Computed values

In experiments on ZrNiSn (F-43m), the linear thermal expansion coefficient is 11 10⁻⁶/K (323 to 673 K, high-temperature X-ray diffraction). PET-OMAD-S (machine-learned potential) predicts that ZrNiSn half-Heusler has a lowest zone-center optical phonon frequency (negative if imaginary) of 196.9 cm-1, an orientation-averaged linear thermal expansion coefficient αL(300 K) of 9.176 ×10⁻⁶ K⁻¹, a Grüneisen parameter at 300 K of 1.650, an isobaric heat capacity Cp at T = 300 K of 71.31 J/(mol K) and an absolute entropy at 298.15 K of 95.13 J/(mol K). PBEsol gives InPS4 (I-4, #82) a lowest zone-center optical phonon frequency (negative if imaginary) of 80.62 cm-1, an orientation-averaged linear thermal expansion coefficient αL(300 K) of 15.16 ×10⁻⁶ K⁻¹, a Grüneisen parameter at 300 K of 0.623, an isobaric heat capacity Cp at T = 300 K of 130.26 J/(mol K) and an absolute entropy at 298.15 K of 177.78 J/(mol K).